Computed values

DFT (r2SCAN) predicts that orthorhombic Zr3PdPt2ZnAl2 (Amm2) has a Zr 4d partial density of states at the Fermi level per eV per Zr atom of 0.84, a Pd 4d partial density of states at the Fermi level per eV per Pd atom of 0.13, a Pt 5d partial density of states at the Fermi level per eV per Pt atom of 0.20, a Zn 3d partial density of states at the Fermi level per eV per Zn atom of 0.009 and an Al 3p partial density of states at the Fermi level per eV per Al atom of 0.39. DFT (r2SCAN) predicts that MoAl12 (Im-3) has a phonon cut-off frequency ν_max of 380 cm-1, a phonon band center of 237 cm-1, a Debye temp. (from avg. phonon frequency) of 455 K, a largest gap in the phonon spectrum of 0 cm-1, a zero-point energy correction of 44.1 meV/atom and a cV(298 K) of 0.689 kJ/(kg K). DFT (r2SCAN) predicts that tetragonal Mg2MoRh5B2 (P4/mbm) has a mean imaginary part of the interband dielectric function from 800 to 2500 nm of 33. r2SCAN+U gives BaCuO2 (P3121) an average on-site plus induced spin moment μs per Cu of 1 μB. PET-OMat-S (machine-learned potential) gives tetragonal Cs2MnF5 (P4/mmm) (+0.5% (001) biaxial strain) (remark: not the ground state) an E(ε) − E(0) of 0.116 meV/atom and a half-trace of the in-plane stress tensor (compression negative) of 0.162 GPa. HISS predicts that the (001) surface of orthorhombic LaRhIn2 (Cmcm) (film 4.0 angstroms in thickness) (remark: doubtful: it includes the strain energy of another functional's geometry) has an E_surf of 1.34 J/m². r2SCAN+rVV10 predicts that orthorhombic MnThTe3 (Cmcm) has a Bader partial charge averaged over Mn sites of 1.01 e, a Bader partial charge averaged over Th sites of 1.99 e and a Bader partial charge averaged over Te sites of -1.00 e. hybrid DFT (HSE06) gives rhombohedral YCu3S3 (R-3) an electronic dielectric constant of 7.46, a refraction index of 2.73, a birefringence of 0.148, a reflectivity below the band gap of 0.215 and an electronic polarizability volume of 19.9 Å³ per formula unit. r2SCAN with HSE06 band edges predicts that Tm_Mg in orthorhombic Mg3SeS2 (Immm) (Wyckoff position 4i (0, 0, 0.33), at the chemical potential limit that most favours the defect) (remark: further charges may be stable) has an E_form at the VBM (q = +1) of -2.30 eV and an E_form at the VBM (q = 0) of 0.91 eV. When Ti (P63/mmc) is measured, the volume is 17.66 Å³/atom (diffraction). DFT (LDA) gives omega-Ti a V/N of 16.0 Å3/atom. r2SCAN with HSE06 band edges gives V_Rb in triclinic RbZn2(HPO4)(PO4) (P-1) (remark: further charges may be stable) a full width at half maximum of the emission band at 300 K for electron capture at charge 0 of 0.76 eV. r2SCAN+rVV10 with HSE06 band edges gives interstitial Sb in GeSb4S7 (P21/m) (remark: further charges may be stable) a zero-phonon line (ZPL) for hole capture at q = -1 of 1.04 eV, a lattice relaxation energy for hole capture by the -1 charge state of 0.26 eV, an avg. phonon energy (h⁺ capture at q = -1) of 25 meV, a lower bound to the Huang-Rhys S factor for hole capture at a centre in charge state -1 of 10.5, a classical hole capture barrier (q = -1) of 0.58 eV and a luminescence band maximum for radiative capture of a hole by the defect with charge -1 of 0.78 eV. BEEF-vdW predicts that a 2D sheet of monoclinic HfSTe (P2/m) (4L) has an electron work function of 5.20 eV. DFT (r2SCAN) predicts that tetragonal TiFeGa5 (P4/mmm) has a bulk modulus of 108 GPa. DFT (r2SCAN) predicts that hexagonal TbAuGe (P63mc) has a DOS at EF with SOC of 0.13 per eV per atom. r2SCAN+rVV10 predicts that the (11-1) surface of monoclinic AgInTeSe (Cc) (Ag termination above Se, from the bulk band edges) has a surface EA of 5.02 eV. DFT (r2SCAN) gives hexagonal MoRhP2 (P63/mmc) an EFG tensor eigenvalue Vzz for P of 1.50 ×10²¹ V/m² and a phosphorus electric field gradient (EFG) asymmetry parameter of 0.00. r2SCAN+U gives monoclinic Mn5O8 (C2/m) a B/G ratio of 2.60, a speed of sound (longitudinal) of 6.97 km s⁻¹, a transverse sound velocity of 3.52 km s⁻¹, a vm of 3.94 km s⁻¹, a Debye temperature TD of 536 K and a glass limit of κ_lat of 1.6 W m⁻¹ K⁻¹. PET-OMAD-S (machine-learned potential) gives monoclinic LuBi3Mo4N12 (C2) (remark: without LO-TO splitting) a highest optical phonon frequency at Γ of 974 cm-1. hybrid DFT (HSE06) predicts that Li_Zn in tetragonal BaZnAsF (P4/nmm) has a trap level Et − Ev (0/−) of 0.04 eV and a trap depth Ec − Et (0/−) of 0.97 eV. BEEF-vdW predicts that rhombohedral BaPd2Zn (R-3m) has a density of states within about 0.2 eV of the Fermi energy of 0.400 states/eV per atom and an average electron speed at the Fermi level of 6.205 10⁵ m/s. DFT (r2SCAN) predicts that cubic Mg2RhPt (Fm-3m) has a N(EF) of 0.33 per eV per atom. DFT (r2SCAN) predicts that monoclinic Hf2ZrNi4As4 (Pm) has a bulk modulus of 149 GPa. DFT (r2SCAN) gives orthorhombic V2Ni5Ru (Pbam) an interband contribution to ε2 at 0.5 eV of 75, an interband contribution to ε2 at 0.75 eV of 65, an interband contribution to ε2 at 1 eV of 63, an interband contribution to ε2 at 1.25 eV of 61, an interband contribution to ε2 at 1.5 eV of 63 and an interband contribution to ε2 at 2 eV of 47. Measurements on Co2MnSi (Fm-3m) find an ordered moment of 0.75 μB (Heusler, for Co) and an ordered moment of 3.6 μB (L21, for Mn). r2SCANh gives Heusler Co2MnSi a spin moment at the Co site of 1.09 μB and a spin moment at the Mn site of 3.24 μB. hybrid DFT (HSE06) gives Na2TlInBr4 (P2/m) a minimum optical phonon frequency ω_min at the Γ point (imaginary modes negative) of 28.73 cm-1. DFT (r2SCAN) gives orthorhombic BaSb2Xe5F22 (Fmmm) (remark: elastically unstable) an elastic constant C11 of 21.5 GPa, an elastic constant C12 of 13.6 GPa, an elastic constant C13 of 14.3 GPa, an elastic constant C22 of 25.9 GPa, an elastic constant C23 of 11.8 GPa and an elastic constant C33 of 34.8 GPa. DFT (r2SCAN) predicts that orthorhombic RuRh3Al4 (Pmmm) has a Ru 4d partial density of states at the Fermi level per eV per Ru atom of 0.28, a Rh 4d partial density of states at the Fermi level per eV per Rh atom of 0.20 and an Al 3p partial density of states at the Fermi level per eV per Al atom of 0.078. DFT (r2SCAN) gives monoclinic Sr2Ti4O9F2 (C2/m) a vibrational frequency with the highest IR intensity of 451 cm-1, an IR intensity of the most intense mode of 4030 km/mol, a total intensity of the IR-active modes of 25959 km/mol and a frequency of the highest polar LO mode of 948 cm-1. r2SCAN+rVV10 gives KNbI3Cl3 (R3m) a me* of 1.40 m0. r2SCAN+rVV10 gives rhombohedral Nb3MoSeS7 (R3m) a Nb 4d partial density of states at the Fermi level per eV per Nb atom of 1.30, a Mo 4d partial density of states at the Fermi level per eV per Mo atom of 0.14, a Se 4p partial density of states at the Fermi level per eV per Se atom of 0.015 and a S 3p partial density of states at the Fermi level per eV per S atom of 0.15. SevenNet-l3i5 (machine-learned potential) gives Zr_Hf (site 3 of 3) in monoclinic ordered Hf0.75Ti0.25O2 (Pm) (substituted fraction x = 1/12) a ΔE_sub of 0.54 eV.